Computed values

According to revPBE+D3, CsSmCdSe3 [#63] has an a of 4.272 Å, a b-axis lattice constant of 15.900 Å and a c-axis length of 11.157 Å. In experiments on it, a = 4.3, b = 15.779, c = 11.201 Å (153 K, diffraction, on the paper's own axes).

According to r2SCANh, orthorhombic PtGe has an a of 5.790 Å, a b-axis lattice constant of 3.668 Å and a c-axis length of 6.126 Å. In experiments on PtGe (Pnma), a = 5.75, b = 3.72, c = 6.11 Å (powder, X-ray diffraction, on the paper's own axes).

According to rev-vdW-DF2, hexagonal PtPb has an a of 4.349 Å and a c-axis length of 5.532 Å. In the lab, PtPb (P63/mmc) shows a = 4.25, c = 5.46 Å (NiAs type (B8)).

At the r2SCAN+D3(BJ) level, C12H8O4S4 [#20] ((001) biaxial strain, ε = +2.4%) shows an a of 4.031 Å, a b-axis lattice constant of 30.48 Å, a c-axis length of 10.15 Å, a D_calc of 1.834 g/cm3, a mean nearest-neighbour (NN) spacing of 1.263 Å and a shortest O–neighbor distance in the first coordination shell of 0.973 Å. When C12H8O4S4 (C2221) is measured, a = 3.999, b = 29.96, c = 10.493 Å (293 K, diffraction, on the paper's own axes).

At the r2SCAN+D3(BJ) level, Sn4TiS4Se6 [#156] ((0001) biaxial strain, ε = +1.5%) shows an a of 3.769 Å, a c-axis length of 30.04 Å, a D_calc of 5.054 g/cm3, a mean nearest-neighbour (NN) spacing of 2.625 Å, a shortest Sn–neighbor distance in the first coordination shell of 2.604 Å and a maximum first-shell Sn–neighbour separation r_max of 2.696 Å.

At the GGA-PBEsol level, Rb2PdO2 [Immm] shows an a of 3.185 Å, a b-axis lattice constant of 6.136 Å, a c-axis length of 8.965 Å, a D_calc of 5.863 g/cm3 and a mean nearest-neighbour (NN) spacing of 2.380 Å.

At the r²SCAN level, α-GeTe [#160] ((0001) biaxial strain, ε = +0.5%) shows an a of 4.208 Å, a c-axis length of 11.00 Å, a D_calc of 5.915 g/cm3, a mean nearest-neighbour (NN) spacing of 2.821 Å, a shortest Te–neighbor distance in the first coordination shell of 2.821 Å and a maximum first-shell Te–neighbour separation r_max of 3.298 Å. When unstrained GeTe (R3m) is measured, the density is 6.14 g/cm³. When unstrained GeTe (rhombohedral distorted rocksalt, R3m) is measured, a = 4.165, c = 10.67 Å (309 K, hexagonal setting, neutron powder diffraction).

According to vdW-DF2, D022 TiAl3 [#139] has an a of 3.871 Å and a c-axis length of 8.711 Å. Experiment gives it a = 3.85 Å (tI8).